First-principles data

With PBEsol, we obtain for In$_{2}$NaKBr$_{4}$ (P2/m) a min. optical phonon freq. at Γ (imag. as negative) of 27.44 1/cm, an average electronic part of the relative permittivity of 4.046 and a long-wavelength index of refraction (isotropic average) of 2.011.
With r²SCAN+rVV10, we obtain for P6422 TaSi2(10-10) on Fd-3m Mg2GeO4(110) a minimum atom–atom distance between film and substrate of 1.68 Å and an interfacial dipole shift of -0.85 eV.
Calculations on SrCa(SO4)2 (P-1) with a hybrid's calculation of manganese's light (HSE06 ΔSCF on r²SCAN+U's structure, scaled to measurement) yield a Mn²⁺ photoluminescence (PL) energy of 2.53 eV.
Calculations on IrAlFeO$_{6}$ (P$\bar{3}$1c) with r²SCAN+U yield a magnetic polarization J of 0.26 T and a DOS spin polarization at E$_{F}$ of -29 %.
With r2SCAN, we obtain for YCuGe (P63/mmc) an Y 4d orbital occupancy per atom of 2.0, an Y 4d-band center vs. E$_{F}$ (occupied states) of -2.81 eV, a Cu 3d orbital occupancy per atom of 9.7, a Cu 3d-band center vs. E$_{F}$ (occupied states) of -3.57 eV, a Ge 4s orbital occupancy per atom of 1.4 and a Ge 4s-band center vs. E$_{F}$ (occupied states) of -9.11 eV.
With r2SCAN, we obtain for Ca2ZnSnF8 (P2/m) a band-gap shift per unit pressure of -20.3 meV/GPa, a calculated ∂E$_{g}$/∂(ln V) of 1.67 eV, a calculated rate of change of the minimum vertical gap with the natural logarithm of volume of 0.48 eV and a modulus of hydrostatic compression of 82.3 GPa.
Calculations on Cs2Cu(SeO4)2·4H2O (P21/c) with r2SCAN yield a bulk modulus B$_{0}$ of 22 GPa.
Calculations on an a-Hf$_{0.9}$La$_{0.1}$O$_{1.95}$/4H-SiC gate stack with r²SCAN with hybrid band edges (remark: a learned potential made the glass; this method failed a lab check: barrier for electrons) yield a conduction-band offset ΔE$_{c}$ (insulator relative to the semiconductor) of 0.77 eV.
With r2SCAN, we obtain for Co$_{9}$TiTa$_{2}$ (P$\bar{3}$m1) (+3% (0001) biaxial strain) a min. optical phonon freq. at Γ (imag. as negative) of 99.19 1/cm.
With r²SCAN+U, we obtain for olivine-type FeLiAsO$_{4}$ a shear modulus G of 44 GPa and a Young modulus of 114 GPa.
With r²SCAN+rVV10 shifted to the HSE06 gap, we obtain for ScMgNaCl$_{6}$ (P$\bar{3}$1c) an ordinary refractive index at 589 nm of 1.77 and a refractive index along the c axis at 589 nm of 1.75.
With r2SCAN, we obtain for YLuRbSbO$_{6}$ (C2) a bulk modulus B$_{0}$ of 65 GPa.
With rVV10, we obtain for VF$_{2}$Cl$_{2}$ (P2/c) (P = 6 GPa) (remark: doubtful: two programs disagree under rVV10) an electronic density of states near the Fermi level (within about 0.2 eV) of 0.627 states/eV per atom.
Calculations on Cu$_{2}$USi$_{2}$ (P4/nmm) with PBEsol yield a crystal density of 9.207 g/cm^3, an average nearest-neighbour interatomic distance of 2.456 Å, a lattice parameter a of 3.992 Å, a unit-cell parameter c of 9.538 Å and an average distance from the Cu site to its first coordination shell of 2.345 Å.
Calculations on BiCoS$_{3}$ (C2/m) with LAK yield an effective mass of electrons of 0.29 mₑ.
Calculations on PuHgBi$_{2}$O$_{8}$ (Cmmm) with HSE06 yield a calculated bandgap energy of 0.00 eV.
Calculations on electrons as charge carriers in ZnNa$_{2}$Ge (Cmcm) with r²SCAN+SOC (remark: The undoped crystal's own electrons and holes change the coefficient by 10 μV/K or more up to 10²⁰ per cm³ at 300 K, up to 10²⁰ at 600 K and up to 10²⁰ at 900 K, and the second set's often at heavier doping and lower temperature too. Those values hang on the overlap, and on giving electrons and holes the same relaxation time. r2SCAN can close a real gap. HSE06 gives these bands no gap) yield a Seebeck coefficient at 300 K and a carrier concentration of 1e+18 cm⁻³ of -35 uV/K, a Seebeck coefficient at 300 K and a carrier concentration of 1e+19 cm⁻³ of -37 uV/K, a Seebeck coefficient at 300 K and a carrier concentration of 1e+20 cm⁻³ of -52 uV/K and a Seebeck coefficient at 300 K and a carrier concentration of 1e+21 cm⁻³ of -34 uV/K.
Calculations on AlPtRuTi (P4mm) with PET-OMAD-S (machine-learned potential) yield an atomic volume of 14.2 A^3/atom.
With r2SCAN, we obtain for ZrLi$_{2}$TeO$_{6}$ (R3) a maximum Pockels coefficient r$_{max}$ of 4.64 pm/V, a max. electro-optic FOM (n³r) of 38.2 pm/V and a largest n³r divided by the dielectric constant along the field of 1.43 pm/V.
With r²SCAN+rVV10, we obtain for body-centered cubic Mo (100)/orthorhombic LiC (101) (remark: this method failed a lab check: work of separation) an interfacial work of separation of 2.30 J m-2.
Calculations on Ca3Ni6IrB2 (R-3m) with r2SCAN yield a nickel electric field gradient (V$_{zz}$) of -2.04 ×10²¹ V/m², an electric field gradient asymmetry η at the nickel nucleus of 0.39, a magnitude of e²qQ/h at the Ni site of 7.99 MHz, a highest Ni NQR frequency of 4.09 MHz and an electric field gradient asymmetry η at the boron nucleus of 0.00.
With r2SCAN, we obtain for CrAs$_{3}$ (Im$\bar{3}$) a net magnetic moment μ of 0.74 μB/atom.
With r2SCAN, we obtain for Ga$_{2}$InNi$_{9}$ (P4/mmm) an absorption cross section per unit volume of a small sphere in water from 400 to 700 nm of 19 μm²/μm³ and an absorption cross section per unit volume of a small sphere in water from 700 to 1350 nm of 3.1 μm²/μm³.
With r2SCAN, we obtain for Nb2VW8 (C2/m) a niobium electric field gradient (V$_{zz}$) of 2.54 ×10²¹ V/m², an electric field gradient asymmetry η at the niobium nucleus of 0.71, a magnitude of e²qQ/h at the Nb site of 19.7 MHz, a highest Nb NQR frequency of 3.14 MHz, a vanadium electric field gradient (V$_{zz}$) of -0.47 ×10²¹ V/m² and an electric field gradient asymmetry η at the vanadium nucleus of 0.04.
With r2SCAN, we obtain for La2MgAu4Zn3 (P-4m2) a calculated bandgap energy of 0.00 eV.
With r2SCAN, we obtain for Ba5HfN4F2 (Amm2) an average ħω_LO of 45 meV.
Calculations on Nb$_{3}$SiN (Cmcm) with r2SCAN yield an optical dielectric constant (real part, 633 nm) of 2.2 and an imaginary dielectric function ε$_{2}$(633 nm) of 24.
With r2SCAN, we obtain for ReBa$_{2}$KO$_{6}$ (P2$_{1}$/c) a splitting of the top two valence bands of 0.00 eV.
With LAK, we obtain for AuLa$_{2}$CaBa (P4/mmm) (remark: doubtful: it includes the strain energy of another functional's geometry) a formation energy from the elements of -0.26 eV per atom.
With r2SCAN, we obtain for HfSr$_{2}$O$_{4}$ (P4$_{2}$/ncm) (remark: without LO-TO splitting) an ω$_{max}$(Γ) of 822 1/cm.
With r²SCAN+U, we obtain for Na$_{4}$Ni$_{5}$P$_{6}$O$_{22}$ (P2$_{1}$/c) an effective density of states at the valence band edge at 300 K of 1.8e+20 per cm³, a valence-band separation E$_{v1}$ − E$_{v2}$ within the VBM spin channel of 0.00 eV and an energy offset to the valence-band maximum of the other spin channel of 0.19 eV.
Calculations on orthorhombic Sb$_{2}$S$_{3}$ (100)/cubic PbTiO$_{3}$ (110) with r²SCAN+rVV10 yield an interfacial work of separation of 0.719 J m-2, a minimum atom–atom distance between film and substrate of 1.95 Å and an interfacial dipole shift of 1.39 eV.